Calculated properties

compound & space group & functional & result & experiment \\
\hline
orthorhombic potassium magnesium trichloride (KMgCl$_{3}$) & Pnma & r2SCAN+rVV10 & ρ 2.39 g/cc; formation energy ΔE$_{cp}$ relative to the most competing phases 10 meV/atom; E$_{coh}$ 3.62 eV/atom & density 2.34 g/cm³ (orthorhombic perovskite, single crystal, direct density measurement) \\
monoclinic BaBr$_{2}$Cl$_{4}$ & C2/m & DFT (r2SCAN) & net magnetization 0.00 μB per atom & - \\
hexagonal NbOsB (niobium osmium boride) & P-62m & DFT (r2SCAN) & ρ 13.24 g/cc; formation energy ΔE$_{cp}$ relative to the most competing phases 7 meV/atom; E$_{coh}$ 7.50 eV/atom; electronic DOS g(E$_{F}$) 0.29 per eV per atom & - \\
RbBiS2 & R-3m & hybrid DFT (HSE06) & calculated E$_{g}$ 2.02 eV & band gap 1.36 eV (300 K, thermal gap) \\